DFT results

Within r2SCAN+rVV10, RbLiTcCl6 (P-31c) is found to have a volume of 28.1 Å³/atom.

Within r2SCAN+rVV10, Sr7Bi3N2 (Cmmm) is found to have a volume of 29.5 Å³/atom.

magnesium orthosilicate (P-3m1) was studied in DFT (LDA), where its volume equals 10.2 Å³/atom. As measured, Mg2SiO4 (Pnma) has a volume of 10.37 Å³/atom (295 K, diffraction).

Within DFT-r2SCAN, ZrMnAl (Cmcm) is found to have a volume of 17.3 Å³/atom.